GaSnTaO6 (space group P-31c) by r2SCAN → band gap pressure coefficient 24.4 meV/GPa, theoretical V(dE_g/dV) -5.24 eV, incompressibility K 214 GPa
In2YbSe4 (space group Cccm) by r²SCAN+rVV10 → band gap pressure coefficient -13.8 meV/GPa, theoretical V(dE_g/dV) 0.53 eV, theoretical volume deformation potential of the minimum direct band gap 0.54 eV, incompressibility K 38.3 GPa
C11H19ClNNbOSi (space group P-1) by r²SCAN+rVV10 → band gap pressure coefficient -66.5 meV/GPa, theoretical V(dE_g/dV) 0.67 eV, theoretical volume deformation potential of the minimum direct band gap 0.72 eV, incompressibility K 10.1 GPa
RbHC4O4Cl6 (space group C2/c) by r²SCAN+rVV10 → band gap pressure coefficient -45.1 meV/GPa, theoretical V(dE_g/dV) 0.64 eV, theoretical volume deformation potential of the minimum direct band gap 0.57 eV, incompressibility K 14.1 GPa
C15H13BrN2 (space group P-1) by r²SCAN+rVV10 → band gap pressure coefficient -118 meV/GPa, theoretical V(dE_g/dV) 1.24 eV, theoretical volume deformation potential of the minimum direct band gap 1.17 eV, incompressibility K 10.5 GPa
Sn3As2S6 (space group P-3) by r²SCAN+rVV10 → band gap pressure coefficient -79.4 meV/GPa, theoretical V(dE_g/dV) 2.93 eV, theoretical volume deformation potential of the minimum direct band gap 0.31 eV, incompressibility K 36.9 GPa
dibasic lead sulfate (space group Cmcm) by r²SCAN+rVV10 → band gap pressure coefficient -77.7 meV/GPa, theoretical V(dE_g/dV) 2.71 eV, theoretical volume deformation potential of the minimum direct band gap 1.84 eV, incompressibility K 34.9 GPa
2H delafossite cuprous ferrite by r²SCAN+U → band gap pressure coefficient -2.7 meV/GPa, theoretical V(dE_g/dV) 0.40 eV, theoretical volume deformation potential of the minimum direct band gap 0.38 eV, logarithmic volume derivative of the magnetic moment 0.06, incompressibility K 149 GPa; vs lab value: CuFeO2 (R-3m): bulk modulus 148 GPa (powder, high-pressure X-ray diffraction)
C4H3BrN2O (space group P21/c) by r²SCAN+rVV10 → band gap pressure coefficient -50.6 meV/GPa, theoretical V(dE_g/dV) 0.78 eV, theoretical volume deformation potential of the minimum direct band gap 0.78 eV, incompressibility K 15.4 GPa
BiLi3O4 (space group P42/mnm) by r2SCAN → band gap pressure coefficient 35.5 meV/GPa, theoretical V(dE_g/dV) -3.15 eV, theoretical volume deformation potential of the minimum direct band gap -2.65 eV, incompressibility K 88.7 GPa
GaDy3S6 (space group Cmc21) by r2SCAN (remark: 4f levels left out) → band gap pressure coefficient -34.8 meV/GPa, theoretical V(dE_g/dV) 2.47 eV, theoretical volume deformation potential of the minimum direct band gap 2.43 eV, incompressibility K 71.0 GPa
In2GeSe (space group I-42d) by r²SCAN+rVV10 → band gap pressure coefficient 89.8 meV/GPa, theoretical V(dE_g/dV) -4.55 eV, theoretical volume deformation potential of the minimum direct band gap -4.55 eV, incompressibility K 50.7 GPa
CuCrHfS4 (space group Imma) by r2SCAN → band gap pressure coefficient -27.8 meV/GPa, theoretical V(dE_g/dV) 2.56 eV, theoretical volume deformation potential of the minimum direct band gap 2.56 eV, logarithmic volume derivative of the magnetic moment 0.44, incompressibility K 92.2 GPa
NaP7 (space group I41/acd) by r2SCAN → band gap pressure coefficient -20.8 meV/GPa, theoretical V(dE_g/dV) 0.38 eV, theoretical volume deformation potential of the minimum direct band gap 0.29 eV, incompressibility K 18.1 GPa
K2Co(SeO4)2·2H2O (space group P-1) by r²SCAN+U → band gap pressure coefficient 12.2 meV/GPa, theoretical V(dE_g/dV) -0.37 eV, theoretical volume deformation potential of the minimum direct band gap -0.36 eV, logarithmic volume derivative of the magnetic moment 0.00, incompressibility K 30.1 GPa
C2H2Cl2Cu2N3 (space group Pnna) by r²SCAN+rVV10 → band gap pressure coefficient 7.0 meV/GPa, theoretical V(dE_g/dV) -0.24 eV, theoretical volume deformation potential of the minimum direct band gap 0.07 eV, logarithmic volume derivative of the magnetic moment 0.10, incompressibility K 34.4 GPa